DFT results

Q: What does PBEsol give for Pd<sub>2</sub>HfGa [P6<sub>3</sub>/mmc]?
A: The net spin moment is 0.0 Bohr magnetons per atom.

Task: estimate the r2SCAN+rVV10 result for Eu<sub>2</sub>GaI [P2<sub>1</sub>/m].
Answer: net spin moment 0.0 Bohr magnetons per atom

Q: What does HSE06 give for K<sub>2</sub>FeGeTe<sub>4</sub> [I-42m] (uniaxial strain ∥ [001]: +1%, transverse dimensions constant)?
A: The net spin moment is 0.5 Bohr magnetons per atom.

Q: What does r2SCAN+rVV10 give for BaICl [P4/nmm]?
A: The net spin moment is 0.0 Bohr magnetons per atom.

Q: What does r2SCAN give for CrAl<sub>3</sub> [I4/mmm]?
A: The net spin moment is 0.0 Bohr magnetons per atom.

Task: estimate the PBEsol result for Ba<sub>2</sub>MnZn<sub>2</sub>As<sub>2</sub>O<sub>2</sub> [I4/mmm] ((001)-layered antiferromagnetic order).
Answer: net spin moment 0.0 Bohr magnetons per atom

Task: estimate the r2SCAN result for Mn<sub>3</sub>N<sub>4</sub> [Pnma].
Answer: net spin moment 0.0 Bohr magnetons per atom

Task: estimate the r2SCAN result for NbPdZn<sub>2</sub> [P4/mmm].
Answer: net spin moment 0.0 Bohr magnetons per atom

Task: estimate the PBEsol result for Mo2IrO6 [P-3m1] (at 2.5 GPa) (remark: not the ground state).
Answer: net spin moment 0.4 Bohr magnetons per atom

Task: estimate the r2SCAN+D4 result for GaSiAsSe [P-6m2].
Answer: net spin moment 0.0 Bohr magnetons per atom

Q: What does r2SCAN give for TiNb<sub>4</sub>Mo<sub>3</sub> [P4/mmm]?
A: The net spin moment is 0.0 Bohr magnetons per atom.

Q: What does PBEsol give for MnAu<sub>9</sub>Pt<sub>2</sub> [P4/mmm]?
A: The net spin moment is 0.4 Bohr magnetons per atom.

Task: estimate the r2SCAN+rVV10 result for Fr<sub>3</sub>KPt<sub>2</sub>BiSb<sub>3</sub> [Pmn2<sub>1</sub>].
Answer: net spin moment 0.0 Bohr magnetons per atom

Q: What does r2SCAN give for Fe<sub>2</sub>MnAl [P4/mmm]?
A: The net spin moment is 2.0 Bohr magnetons per atom.
When Fe2MnAl (Fm-3m) is measured, the saturation moment per atom is 0.3425 μB (2 K, spontaneous magnetization).

Q: What does r2SCAN give for Pb<sub>2</sub>ReO<sub>5</sub> [P2/c]?
A: The net spin moment is 0.0 Bohr magnetons per atom.

Task: estimate the r2SCAN+rVV10 result for CuSn(NH<sub>3</sub>)<sub>2</sub>(OH)<sub>6</sub> [P-1].
Answer: net spin moment 0.0 Bohr magnetons per atom